Laboratory data

Cu2NiSnSe4 (I-4, 16 atoms per cell, powder X-ray diffraction) by measurement -> volume of the conventional unit cell 363.9 Å³, or 22.75 Å³ per atom
Li2Si2O5 (Ccc2, Z = 4, powder, transmission XRD in a capillary) by measurement -> volume of the conventional unit cell 406.9 Å³, or 11.30 Å³ per atom
Tl2CdSiSe4 (I-42m, 16 atoms per cell, polycrystal, powder X-ray diffraction) by measurement -> volume of the conventional unit cell 427.5 Å³, or 26.72 Å³ per atom
MnN (I4/mmm, Z = 2, synchrotron powder X-ray diffraction) by measurement -> volume of the conventional unit cell 37.42 Å³, or 9.36 Å³ per atom
I (Cmce, 8 atoms per cell, diffraction) by measurement -> volume of the conventional unit cell 340.2 Å³, or 42.53 Å³ per atom
Pd17Se15 (palladseite, Pm-3m, Z = 2, natural mineral) by measurement -> volume of the conventional unit cell 1203 Å³, or 18.79 Å³ per atom
LuAl3 (Pm-3m, Z = 1, powder) by measurement -> volume of the conventional unit cell 73.4 Å³, or 18.35 Å³ per atom
C5H9 (P21/c, Z = 4, 150 K, diffraction) by measurement -> volume of the conventional unit cell 485.5 Å³, or 8.67 Å³ per atom
Cu3N (anti-ReO3 type, Pm-3m, Z = 1, 300 K) by measurement -> volume of the conventional unit cell 55.7 Å³, or 13.92 Å³ per atom
MoSe2 (2H, P63/mmc, 6 atoms per cell) by measurement -> volume of the conventional unit cell 120.8 Å³, or 20.14 Å³ per atom
AsF5 (hexagonal, P63/mmc, 12 atoms per cell) by measurement -> volume of the conventional unit cell 184.8 Å³, or 15.40 Å³ per atom
Cs3V2Cl9 (Cs3Cr2Cl9 type, P63/mmc, 28 atoms per cell, neutron powder diffraction) by measurement -> volume of the conventional unit cell 814.8 Å³, or 29.10 Å³ per atom
FeS2 (pyrite, Pa-3, Z = 4) by measurement -> volume of the conventional unit cell 157.5 Å³, or 13.12 Å³ per atom
Pb (fcc, Fm-3m, 4 atoms per cell, 293 K) by measurement -> volume of the conventional unit cell 120.6 Å³, or 30.14 Å³ per atom
Ba7B12Ir12 (R-3m, hexagonal axes, Z = 3, diffraction) by measurement -> volume of the conventional unit cell 1677 Å³, or 18.03 Å³ per atom
AgF2 (orthorhombic Pbca, Pbca, Z = 4, single crystal, single-crystal X-ray diffraction) by measurement -> volume of the conventional unit cell 165.6 Å³, or 13.80 Å³ per atom
KGa11O17 (P63/mmc, Z = 2, single crystal, 298 K) by measurement -> volume of the conventional unit cell 684.6 Å³, or 11.80 Å³ per atom
Mg2SiO4 (ringwoodite (γ), Fd-3m, Z = 8, single crystal, hydrous, 0.74 wt% H2O) by measurement -> volume of the conventional unit cell 525.3 Å³, or 9.38 Å³ per atom
LaAs2 (Cc, 48 atoms per cell, 295 K, diffraction) by measurement -> volume of the conventional unit cell 1195 Å³, or 24.90 Å³ per atom
ZnO (wurtzite, P63mc, 4 atoms per cell, 298 K, natural zincite) by measurement -> volume of the conventional unit cell 47.61 Å³, or 11.90 Å³ per atom
Mg2NCl (R-3m, hexagonal axes, Z = 3, powder X-ray diffraction) by measurement -> volume of the conventional unit cell 168.3 Å³, or 14.03 Å³ per atom
SrSi2 (P4132, 12 atoms per cell, polycrystal, 295 K, powder XRD with NIST Si standard) by measurement -> volume of the conventional unit cell 279.1 Å³, or 23.26 Å³ per atom
Cu2Te (anti-CaF2 type, Fm-3m, Z = 4) by measurement -> volume of the conventional unit cell 228.1 Å³, or 19.01 Å³ per atom
Cs6Re6S15 (R-3c, hexagonal axes, 162 atoms per cell, diffraction) by measurement -> volume of the conventional unit cell 4723 Å³, or 29.16 Å³ per atom
C15H23NO5 (P1, 44 atoms per cell, 120 K, diffraction) by measurement -> volume of the conventional unit cell 382.2 Å³, or 8.69 Å³ per atom
FeH10C2SN2O4F3 (P212121, 92 atoms per cell, 293 K, diffraction) by measurement -> volume of the conventional unit cell 801.6 Å³, or 8.71 Å³ per atom
BaFeSi4O10 (P4/ncc, Z = 4, diffraction) by measurement -> volume of the conventional unit cell 908.3 Å³, or 14.19 Å³ per atom
SmSI (rhombohedral, R-3m, hexagonal axes, Z = 6, single crystal, X-ray diffraction) by measurement -> volume of the conventional unit cell 583.5 Å³, or 32.42 Å³ per atom
TlCrSe2 (R3m, hexagonal axes, Z = 3) by measurement -> volume of the conventional unit cell 268.9 Å³, or 22.41 Å³ per atom
CdSbS2Br (C2/m, 20 atoms per cell, 293 K, diffraction) by measurement -> volume of the conventional unit cell 491.3 Å³, or 24.56 Å³ per atom
C10H10OS (P-1, Z = 2, 293 K, diffraction) by measurement -> volume of the conventional unit cell 467.8 Å³, or 10.63 Å³ per atom
BaZrO3 (cubic perovskite, Pm-3m, Z = 1) by measurement -> volume of the conventional unit cell 74.09 Å³, or 14.82 Å³ per atom